[r2SCAN] Ti3ON3 [I-43m]: rigidity modulus = 126 GPa, E-modulus = 305 GPa, Poisson's ratio (μ) = 0.21, calculated density = 4.49 g/cm3, hydrostatic bulk modulus = 176 GPa, A_U = 0.06
[r²SCAN+rVV10 with HSE06 band edges] cubic RbF(100)/monoclinic Bi2In4S9(100) heterostructure: hole barrier from RbF into Bi2In4S9 = -2.93 eV, electron barrier from Bi2In4S9 into RbF = 2.51 eV
[r2SCAN] Nb2Fe5GeB2 [P4/mbm]: bulk modulus B = 196 GPa
[HSE06] GaAlO3 [Cm], lead substitutional on gallium (Pb_Ga) (site 2 of 3), 1 out of 9: calculated widest gap in the density of states around E_F = 2.145 eV, calculated E_gap (HOMO-LUMO) = 0.909 eV, total spin moment per cell = 1 Bohr magnetons, largest local spin magnetic moment μ_spin = 0.230 Bohr magnetons [experiment: GaAlO3 (alloy, R-3c): band gap 6.45 eV (film, XPS energy-loss onset)]
[r2SCAN] Cu2NiSiSe2Te2 [C2]: avg. NN distance at the Ni site (4 neighbors) = 2.406 Å
[r2SCAN] Nb6RuAu [Pm-3]: ε_1 at 633 nm = -11, imaginary dielectric function ε_2(633 nm) = 37
[r2SCAN] Mg2ZnSeS2 [Cmc21]: static relative permittivity = 7.2
[r²SCAN+rVV10] Zr(0001) on Zr-ended ZrB2(0001) (aluminium diboride structure): separation work = 3.85 J/m2, W_ad (capped at 2γ_metal) = 3.85 J/m2, Young contact angle θ_Y = 12 deg, interface spacing = 2.80 Å
[HSE06] V5Sb4 [I4/m], (110) surface plane, 20.7 Å thick film (remark: doubtful: it includes the strain energy of another functional's geometry): E_surf = 0.57 J/m2
[r2SCAN] MnVO2 [R-3m]: maximum on-site magnetic moment = 4.07 Bohr magnetons, magnetization = 0.00 T, E(lowest non-FM order) − E(FM) = -238 meV per magnetic atom
[r²SCAN+rVV10] C15H14CuIN6O2 [P-1]: formation energy = 0.03 eV per atom
[HSE06] La4Al2O9 [P2_1/c], lanthanum self-interstitial (La_i): trap level E_t − E_v (+3/+2) = 4.26 eV, trap depth E_c − E_t (+3/+2) = 1.45 eV, trap level E_t − E_v (+2/+1) = 4.75 eV, trap depth E_c − E_t (+2/+1) = 0.97 eV, trap level E_t − E_v (+1/0) = 5.14 eV, trap depth E_c − E_t (+1/0) = 0.58 eV
[r²SCAN+rVV10 with HSE06 band edges] KDyS2 [R-3m], zirconium substitutional on dysprosium (Zr_Dy), in the growth limit that most favours this defect (remark: further charges may be stable): formation energy for E_F in the middle of the band gap = -0.61 eV
[HLE17] Ga2Al3PAs4 [Imm2], on the lattice of In2Al3PAs4: calculated lowest direct bandgap = 1.089 eV
[r2SCAN] SrCoGe2 [Cmcm]: magnetic moment per atom = 0.00 Bohr magnetons per atom
[r²SCAN+rVV10] film of Pt(111) on YF3(010) (remark: this method failed a lab check: a work of adhesion's change between two substrates): separation work = 0.450 J/m2, W_ad (capped at 2γ_metal) = 0.450 J/m2
[r²SCANh] Li6ScZr2N5 [Cm]: calculated smallest direct band-gap energy E_g,dir = 1.70 eV, calculated band gap including spin-orbit coupling = 1.53 eV, calculated density = 3.68 g/cm3, formation energy ΔE_cp relative to the most competing phases = 94 meV per atom
[r2SCAN] YAu2Al3 [C2/m]: shortest Au–Al bond length = 2.48 Å, shortest Y–Au bond length = 3.15 Å
[r²SCAN+U] CaVRhO4 [P21/c], random alloy: ⟨d_NN(V–O)⟩ = 2.04 Å, ⟨d_NN(Rh–O)⟩ = 2.06 Å
[r²SCAN-L] Sc2Se3 [C2/m]: ΔE relative to R-3 = -15.76 meV per atom
[PET-OMAD-S (machine-learned potential)] La2PTe [Pmmn]: volume = 29.8 Å3/atom
[r2SCAN] Cs2HgZnF6 [Fm-3m]: electron effective mass = 0.46 mₑ
[r2SCAN] Cu3AuAl2 [I41/amd]: formation energy = -0.24 eV per atom
[r2SCAN] amorphous Ti0.59Ta0.33Ni0.08 (remark: a learned potential made the glass; some cells are partly ordered): mass density (ρ) = 9.01 g/cm3